At the PET-OMat-S (machine-learned potential) level, In3Al4P4As3 (R3m) shows a V/N of 24.3 Å3/atom.

According to r2SCAN, B (#5) (nonmagnetic calculation) has a V/N of 7.1 Å3/atom. Experiment gives B (R-3m) a volume of 7.84 Å³/atom (297 K, diffraction).

According to rVV10, TiPt₂S₃Se₃ (#156) has a V/N of 20.9 Å3/atom.

According to r2SCAN, yttrium iron germanide (YFe₆Ge₆) (#71) has a V/N of 14.3 Å3/atom.

According to r2SCAN, sodium gold oxide (NaAuO₂) (#14) has a V/N of 13.2 Å3/atom.

According to HSE06, Ba₂N₂F (#15) has a V/N of 20.1 Å3/atom.

At the PBEsol level, AlGeS₂ (#166) shows a V/N of 19.4 Å3/atom.

According to PET-MAD-S 1.6 (machine-learned potential), CaCuAuSn₂ intermetallic (#13) ((2,2) superlattice) has a V/N of 22.8 Å3/atom.

At the PBEsol level, Rb4ZnAs2 (R-3m) shows a V/N of 39.7 Å3/atom.

At the rev-vdW-DF2 level, Y₄Zr intermetallic (#87) shows a V/N of 29.0 Å3/atom.

According to r2SCAN, HfZr₃GeSi (#5) has a V/N of 19.5 Å3/atom.

According to LDA, cadmium lead telluride (Cd₃PbTe₄) (#25) has a V/N of 35.3 Å3/atom.

At the r2SCAN level, HfTi3P2 (I4mm) shows a V/N of 15.4 Å3/atom.

According to r2SCAN, EuAgSeF (P4/nmm) has a V/N of 19.7 Å3/atom. In experiments on it, the volume is 19.89 Å³/atom (293 K, diffraction).

According to SevenNet-0 (machine-learned potential), K₂SrZn₂Se₃S (#1) (P1 configuration, 44% heteroatomic pairs) has a V/N of 28.6 Å3/atom.

At the r2SCAN level, Ba2Ag2Ga3 (C2/m) shows a V/N of 25.8 Å3/atom.

According to PBEsol, Ta₂NiPdAl₂ intermetallic (#12) has a V/N of 14.5 Å3/atom.

At the r2SCAN level, Bi₂O₂S (#164) ((0001) in-plane biaxial strain of -1%) shows a V/N of 18.3 Å3/atom.

At the r2SCAN level, CaDyTaWN₄ (#51) shows a V/N of 11.6 Å3/atom.

According to PBEsol, In3Al3P5Bi (P3m1) has a V/N of 24.3 Å3/atom.

According to r2SCAN, SrMg₅Se₅S (#8) has a V/N of 21.6 Å3/atom.

At the SevenNet-l3i5 (machine-learned potential) level, NiAl (Cmcm) shows a V/N of 12.5 Å3/atom. In the lab, NiAl (Pm-3m) shows a volume of 11.96 Å³/atom (diffraction).

According to r²SCAN+rVV10, yttrium bromide (Y₂Br₅) (#11) has a V/N of 29.1 Å3/atom.

At the PBEsol level, Rh₆CuNiAl₄ intermetallic (#139) ((001) in-plane biaxial strain of -1.2%) shows a V/N of 12.8 Å3/atom.